With r2SCAN+rVV10, we obtain for Cu2MnSiTe4 (I-42m) a maximum spin moment within an atomic sphere of 4.34 μB. Calculations on RbCuPaSe3 (Cmcm) with r2SCAN+rVV10 yield a maximum spin moment within an atomic sphere of 0.98 μB. Calculations on argentic fluoride (Immm) with r2SCAN+rVV10 yield a maximum spin moment within an atomic sphere of 0.53 μB. In experiments on AgF2 (Pbca), the ordered moment is 0.7 μB (powder, for Ag, neutron diffraction). With r²SCAN, we obtain for Mn₄Cu₂Ga₂N (P4/mmm) a maximum spin moment within an atomic sphere of 3.34 μB and a total energy of the lowest non-AM ordering minus that of the lowest AM ordering of -7.3 meV per magnetic atom. Calculations on SnV₄S₈ (F4̄3m) with r²SCAN yield a maximum spin moment within an atomic sphere of 1.45 μB and a total energy of the lowest non-AM ordering minus that of the lowest AM ordering of -11 meV per magnetic atom. Calculations on SrMn₂V₂O₈ (I4₁cd) with r2SCAN+U yield a maximum spin moment within an atomic sphere of 4.11 μB, a mean spin-splitting energy over the uppermost 1 eV of the occupied bands of 0.004 eV, an avg. spin splitting (CBM to CBM + 1 eV) of 0.004 eV and a total energy of the lowest non-AM ordering minus that of the lowest AM ordering of 0.9 meV per magnetic atom. Calculations on CsAg₂TiCl₈ (P1̄) with r2SCAN+rVV10 yield a maximum spin moment within an atomic sphere of 0.18 μB. With r²SCAN, we obtain for CePtIn4 (Cmcm) a maximum spin moment within an atomic sphere of 1.06 μB.